compound  space group  case  theory  remark  result  experimental value
F6GaTl3  Fm-3m  -  r²SCAN  -  high-frequency dielectric constant 3.15; min. optical phonon freq. (Γ point) -87 cm-1; top of the phonon spectrum at Γ with the LO–TO correction applied 547 cm-1  -
F8Tl2Zn  C2/m  -  r2SCAN+rVV10  -  shear modulus of elasticity 30 GPa; Young's modulus 79 GPa  -
Li4N4UZr  P-3m1  -  r²SCAN  -  mean atomic volume 10.8 A^3/atom  -
PdSiTi  F-43m  -  rev-vdW-DF2  -  calculated bandgap energy 0.85 eV  -
WSi  P-6m2  -  PBEsol  -  elastic stiffness constant C13 206.9 GPa; elastic stiffness constant C33 424.8 GPa; elastic stiffness constant C44 210.2 GPa; ν (Hill average) 0.283; longitudinal acoustic velocity (polycrystalline average) 5.701 km s⁻¹; transverse elastic wave velocity in the polycrystal 3.135 km s⁻¹  -
Ge2HfV  P4/mmm  -  PBEsol  not the ground state  ρ_calc 8.876 g/cm^3; mean NN distance 2.591 Å; length of lattice vector a 3.678 Å; c-axis lattice parameter 5.181 Å; ⟨dNN⟩ (Ge site, 6-fold coordination) 2.597 Å  -
CsTa3O6(SeO3)2  P-3m1  -  PBE  -  mean atomic volume 16.6 A^3/atom  volume = 15.47 Å³/atom (293 K, diffraction)
CsPSe3  C2/c  -  r2SCAN+rVV10  -  total magnetic moment per atom 0.00 μB per atom  -
BiDyRh  P-62m  -  PBEsol  -  ρ_calc 12.20 g/cm^3; density of states at the Fermi level 0.52 per eV per atom  -
Sr5Au4Te3  P-3m1  -  r2SCAN+rVV10, from the optical spectrum  -  ħω_p (Drude) 2.16 eV  -
WC-type CMo  -  at a pressure of 5 GPa  PBE  -  mean atomic volume 10.2 A^3/atom  -
CrO  Cmcm  -  r2SCAN+U  -  ρ_calc 4.73 g/cm^3; energy above the convex hull of competing phases 243 meV/atom  -
N4W3Zr  Pm-3m  -  PBEsol  without LO-TO splitting  highest optical phonon frequency at Γ 531 cm-1  -
Ag3RbSe2  P-3m1  -  HSEsol  -  calculated lowest direct bandgap 2.80 eV; ρ_calc 5.05 g/cm^3; energy above the convex hull of competing phases 35 meV/atom  -
GeHScV  I4/mmm  -  PBEsol  -  ρel-ph (T = 300 K, lowest-resistivity direction) 17.45 μΩ·cm; ratio of the largest to the smallest principal resistivity 3.02; phonon contribution to the electrical resistivity at 77 K (Ziman formula) 2.29 μΩ·cm; relative temperature coefficient of the electron-phonon resistivity, d(ln ρ)/dT, at 300 K 0.40 % per K; electron momentum relaxation time at 300 K (Drude model) 15.1 fs; plasma frequency (PBEsol) 3.80 eV  -
CoF6K3  C2/m  -  r2SCAN+U  -  mean atomic volume 16.6 A^3/atom  -
Bi2O2Se  I4/mmm  (101) surface, 7.4 Å film  PBEsol  -  surface energy γ 0.49 J m⁻²  -
half-Heusler PtSbY  -  -  r²SCAN  -  calculated bandgap energy 0.46 eV  band gap = 0.16 eV (high-temperature resistivity)
AlTaTe4  P2/m  sheet, 2 layers  PBE+D3(BJ)  -  cleavage energy Ecl 0.51 J m⁻²  -
BeH7Nb  I4/mmm  -  r²SCAN  -  mean atomic volume 9.8 A^3/atom  -
Be2SiTi  R-3m  -  r²SCAN  -  ρ_calc 3.47 g/cm^3; E_coh 4.52 eV/atom; density of states at the Fermi level 0.30 per eV per atom  -
K3P  P63/mmc  -  evGW0 from r2SCAN  -  minimum vertical QP gap in eigenvalue-only self-consistent GW with fixed W (evGW0) 1.20 eV  -
beta′-MoO3  P21/c  -  r2SCAN+rVV10  -  mean atomic volume 12.8 A^3/atom  volume = 13.34 Å³/atom (diffraction)
Cd4GaSbTe4  R3m  -  r2SCAN+D3  -  formation energy per atom -0.44 eV/atom  -